First-principles data

| Compound | Symmetry | System | Functional | Remark | Result | lab value |
|---|---|---|---|---|---|---|
| antimony selenide iodide | C2/m | - | r2SCAN with spin-orbit coupling | - | r2SCAN spin splitting at the valence band maximum 0.000 meV; r2SCAN-calculated Rashba SOC parameter α of the VB edge 0.00 eV Å; CB-edge spin splitting Δ_c from r2SCAN 0.000 meV; r2SCAN Rashba coefficient α_R at the CBM 0.00 eV Å; ΔE_valley (VBM, r2SCAN) 0.000 meV | - |
| SrMnHf₂O₆ | Cmcm | double counting: following, kelvin: 600 | PBEsol+DMFT at 600 K, paramagnetic | - | paramagnetic DFT+DMFT gap 4.7 eV; maximum persistent local moment μ_loc (one Cartesian component, paramagnetic DMFT) 4.9 μ_B; maximum root-mean-square z component of the instantaneous local moment in DMFT 4.87 μ_B | - |
| fluorite-type CoSi2 | Fm-3m | at 10 GPa | GFN1-xTB (tight binding) | without LO-TO splitting | highest optical phonon frequency at Γ 384 cm⁻¹ | - |
| potassium trifluoroferrate(II) | I4/mcm | - | r2SCAN meta-GGA | - | max. AM spin splitting 0.03 eV; mean altermagnetic band splitting 0.010 eV; stabilization energy of the best altermagnetic state over the best non-altermagnetic state 12.4 meV per magnetic atom | - |
| vacancy-ordered double perovskite cesium hexabromohafnate | - | - | an optimally tuned hybrid (PBE-based) | - | optimally tuned α_SR 45.2 %; Wannier function spread (tuning orbital) 2.23 Å² | - |
| boron nitride | P6̄m2 | - | optB86b-vdW | - | atomic volume 9.6 A^3/atom | BN (F-43m): volume 5.91 Å³/atom (diffraction) |
| Li₃LuF₆ | C2/m | - | r2SCAN+rVV10 | - | net spin moment 0.00 μB per atom | - |
| Ca₂La₃Ge₃ | P6₃/mcm | - | DFT (PBE) | - | formation energy per atom -0.71 eV per atom | - |
| 1T-TiSe2 | P-3m1 | sheet, 1 layer | PBE+D3(BJ) | - | cleaving energy 0.57 J/m^2 | - |
| Fe₃Se₂S₄ | P2₁/c | temperature: 600, doping: 21 | r2SCAN's bands with HSE06's correction to the gap (with spin-orbit coupling) | - | calculated band gap (+) or band overlap (−) with spin–orbit coupling 1.97 eV | - |
| B1 scandium monosulphide | - | P = 5 GPa | PET-OMAD-S (machine-learned potential) | - | compression modulus 126 GPa | - |
| RbH2PO4 | P21/c | - | r2SCAN meta-GGA | - | atomic volume 9.6 A^3/atom | RbH2PO4 (Fdd2): volume 13.04 Å³/atom (diffraction) |
| BeZnS2 | P-4m2 | -2.4% uniaxial strain along [001] | PBEsol on HSE06 bands+SOC | - | isotropically averaged electron mobility μ_e at room temperature 102.6 cm²/Vs; μ_n (∥ stress, 300 K) 49.47 cm²/Vs; mean electron mobility transverse to the applied stress at room temperature 129.2 cm²/Vs; hole mobility at room temperature averaged over x, y and z 88.88 cm²/Vs; longitudinal hole mobility μ_h (along the stress, T = 300 K) 89.88 cm²/Vs; mean transverse hole mobility μ_h (⊥ loading axis, T = 300 K) 88.38 cm²/Vs | - |
| Lu2O2S | P-3m1 | - | DFT (PBE) | - | atomic volume 15.7 A^3/atom | - |
| cesium tribromogermanate | Amm2 | - | HSE06 hybrid DFT | - | calculated lowest direct bandgap 1.51 eV | - |
| Sr₃Hf₂ZrO₉ | P4/mmm | biaxially strained by -1.5% in the (001) plane | HSE06@PBE | - | calculated E_g (direct) 5.708 eV | - |
| MnOs | P4/mmm | - | DFT (PBEsol) | - | formation energy per atom 0.04 eV per atom | - |
| Zr₂Al | I4/mmm | - | r2SCAN meta-GGA | - | formation energy per atom -0.27 eV per atom | - |
| Mo₂GeB₂ | Cmcm | - | r2SCAN meta-GGA | - | volumetric mass density 7.88 g/cm^3; energy relative to competing phases 140 meV/atom; energy of cohesion 5.78 eV per atom; total density of states (TDOS) at E_F 0.30 per eV per atom | - |
| HfMoN2 | P-6m2 | - | DFT (PBEsol) | doubtful | 300 K lattice-scattering resistivity in the basal plane 39.58 micro-ohm cm; c-axis electron-phonon resistivity at room temperature 255.6 micro-ohm cm; EPC constant λ 0.287; electronic mean free path at room temperature 6.683 nm | - |
| SrCa₂(O₂)₃ | P6₃/mmc | - | r2SCAN meta-GGA | - | calculated energy band gap 3.58 eV | - |
| K₂PdSe₂ | Immm | - | an independent-particle absorption spectrum (r2SCAN, shifted to HSE06's gap) | - | high-frequency dielectric constant ε_∞ in the independent-particle approximation 5.90; calculated energy of the absorption threshold above the fundamental gap 0.87 eV | - |
| SrCu₂FeO₄ | P4₂/mmc | - | r2SCAN+U | - | maximum local magnetic moment 3.46 μ_B; magnetization 0.29 T; absolute spin polarisation at the Fermi level 46 %; energy by which FM order is favored over the best competing order 27 meV per magnetic atom | - |
| Sc₃Al₂N₄ | R3̄m | - | r2SCAN meta-GGA | - | net spin moment 0.00 μB per atom | - |